Computed values

When non-crystalline Sn25.4Zn9.2Ga2.2O63.2 is calculated with r2SCAN+rVV10 (remark: a learned potential made the glass), the harmonic specific heat at 500 K is 0.467 kJ/(kg K) and the harmonic specific heat at 600 K is 0.482 kJ/(kg K).

We ran r2SCAN+U on Cr4Si2O7Cl2 in Pc and found that its avg. Bader vol. (Cr) is 12.4 Å^3, its avg. Bader vol. (Si) is 2.8 Å^3, its avg. Bader vol. (O) is 14.5 Å^3 and its avg. Bader vol. (Cl) is 28.6 Å^3.

We ran hybrid DFT (HSE06) on AgAuS3 in P2_1/c and found that its computed electronic band gap is 1.68 eV.

We ran r2SCAN+U on BiFe2GaO6 in C2/c and found that its EFG tensor eigenvalue Vzz for Ga is -11.3 ×10²¹ V/m², its (Vxx − Vyy)/Vzz at the Ga site is 0.58, its magnitude of the Ga quadrupole coupling constant is 46.8 MHz and its max. NQR freq. (Ga) is 24.7 MHz.

When Ca5AuSn4 in P4/mmm is calculated with DFT (r2SCAN), the reflectivity (450 nm) is 40 %, the reflectivity (550 nm) is 61 %, the reflectivity (633 nm) is 69 % and the reflectivity (650 nm) is 70 %.

When NiAs-type ZrTe is calculated with DFT (r2SCAN), the V/N is 24.1 Å³/atom. As measured, it has a volume of 22.49 Å³/atom (diffraction).

We ran DFT (r2SCAN) on Ca4Ni3C5 in C2/m (remark: metallic, and in good metals electrons carry most of the heat) and found that its B/G ratio is 2.47, its vl is 6.17 km s⁻¹, its transverse speed of sound is 3.16 km s⁻¹, its vm is 3.54 km s⁻¹, its θ_Debye is 423 K and its minimum lattice thermal conductivity is 1.1 W/m-K.

When Tl2US2F2 in C2/m is calculated with r2SCAN+rVV10, the U atomic magnetic moment μ(U) is 1.56 Bohr magnetons.

When Na2U3S8 in C2/m is calculated with r2SCAN+rVV10, the computed electronic band gap is 0.10 eV.

We ran DFT (r2SCAN) on the Bi6OsO12(0 1 -1) surface in P-1 and found that its surface energy is 0.29 J m⁻².

When Mg3PtAu2Ga3 in P-62m is calculated with DFT (r2SCAN), the avg. Bader vol. (Mg) is 6.0 Å^3, the avg. Bader vol. (Pt) is 26.0 Å^3, the avg. Bader vol. (Au) is 30.6 Å^3 and the avg. Bader vol. (Ga) is 17.1 Å^3.

When falottaite (MnC2O4·3H2O) is calculated with r2SCAN+U+rVV10, the E above hull is 43 meV/atom and the density is 2.05 g/cm^3.

We ran DFT (r2SCAN) on LaY3Al4O12 in R32 and found that its average Bader charge of La is 2.13 e, its average Bader charge of Y is 2.24 e, its average Bader charge of Al is 2.59 e and its average Bader charge of O is -1.60 e.

We ran hybrid DFT (HSE06) on K3Sr7V3O12(SO4)3F2 in P3 and found that its net magnetization is 0.00 Bohr magnetons per atom.

When GaAl2Se3 in C2/c is calculated with r2SCAN+D4, the density is 3.99 g/cm^3 and the formation energy with respect to competing phases is 42 meV/atom.

We ran DFT (r2SCAN) on Gd2YMg3RhIr2 in Amm2 and found that its resistivity × MFP, worst axis is 35.6 ×10⁻¹⁶ Ω m².

We ran r2SCAN+rVV10 on silver (110) on strontium pyroniobate (010) (remark: this method failed a lab check: work of separation) and found that its work of separation (WoS) is 0.725 J m⁻².

We ran DFT (r2SCAN) on VFe2Pt in P4/mmm and found that its net magnetization is 0.71 Bohr magnetons per atom.

We ran DFT (LDA) on K2NiF4-type Rb2ZnF4 and found that its computed smallest direct gap is 5.768 eV.

We ran DFT (r2SCAN) on Cr2Pu3N6 in I4/mmm and found that its Cr 3d partial density of states at the Fermi level per eV per Cr atom is 0.50, its Pu 6d partial density of states at the Fermi level per eV per Pu atom is 0.12, its Pu 5f partial density of states at the Fermi level per eV per Pu atom is 0.96 and its N 2p partial density of states at the Fermi level per eV per N atom is 0.13.

We ran r2SCAN+rVV10 on Ca(111) on TiC(001) (rock salt structure) and found that its interfacial cleavage energy is 1.62 J m⁻², its work of adhesion (capped at twice the metal surface energy) is 1.12 J m⁻², its contact angle θ is 0 deg and its interfacial separation is 2.32 angstrom.

We ran DFT (r2SCAN) on GaF3 in Im-3 and found that its avg. Bader vol. (Ga) is 6.4 Å^3 and its avg. Bader vol. (F) is 13.8 Å^3.

When HfTi3N4 in Cmmm is calculated with DFT (r2SCAN), the C44 is 164 GPa, the C55 is 232 GPa and the C66 is 162 GPa.

We ran AM05 on W2AlInO8 in Cm and found that its V/N is 11.0 Å³/atom.